* tellurium(IV) oxide in P3121: r²SCAN highest vibration at Γ, without the longitudinal shift 770 cm⁻¹, strongest Raman line between 120 and 400 cm⁻¹ 389 cm⁻¹, scattering efficiency of the strongest Raman line between 120 and 400 cm⁻¹ 680.5 10⁻⁹ per cm and steradian, scattering efficiency of all the Raman lines between 120 and 400 cm⁻¹, longitudinal ones aside 823.9 10⁻⁹ per cm and steradian, share of the strongest Raman line between 120 and 400 cm⁻¹ in the spectrum's area 36 % [lab value: TeO2 (P43212): highest zone-centre phonon = 786 cm⁻¹ (single crystal, 85 K, Raman scattering)]
* SrTl3 in P63/mmc: PBEsol with the coupling to phonons Sommerfeld coefficient γ 10.11 mJ/(mol K²)
* AuGa2 in Fm-3m: PW91 density of states within about 0.2 eV of the Fermi level 0.310 states/eV per atom, mean Fermi velocity 11.19 10⁵ m/s
* Mn4FeSb5 in C2/c: r²SCAN largest atomic moment 3.82 μB, magnetisation 0.96 T, size of the spin polarisation at Fermi level 6 %, lead of parallel spins over the best other order 67 meV per magnetic atom
* Li5Nd9Ti16O48 in Pm: r²SCAN energy of formation -3.4 eV per atom
* CdAs in Pbca, (0 0 1)-oriented surface, 8.0-Å-thick slab: LDA calculated smallest direct gap 0.770 eV
* Hf4Zr4N in P3m1: PBEsol, quasi-harmonic to first order mean linear thermal expansion at 300 K by PBEsol 6.3 10⁻⁶/K, mean linear thermal expansion from 300 to 1000 K by PBEsol 6.8 10⁻⁶/K, mean Grüneisen parameter at 300 K by PBEsol 1.14
* ThUO2N2 in R-3m: r2SCAN+rVV10 volume 13 Å³ per atom
* R-Nb2O5 in C2/m: r2SCAN+rVV10 static permittivity 22 [lab value: Nb2O5 (amorphous): static permittivity = 40]
* dicopper sulfate in Fddd, ultrathin sheet, 2L: vdW-DF2 cleavage energy 0.6 J/m²
* PdPtGe2Se2 in P21: r2SCAN+rVV10 density 9.08 g/cm³, energy above competing phases 1 meV/atom, cohesive energy 4.55 eV/atom
* Nowotny–Juza lithium zinc nitride, under an applied pressure of 15 GPa: PET-MAD-S 1.6 (machine-learned potential) lowest optical phonon at the zone centre (negative if imaginary) 408.0 cm⁻¹, mean lattice thermal conductivity at 300 K 30.04 W/(m K), mean lattice thermal conductivity at 300 K with a single isotope of each element 40.30 W/(m K)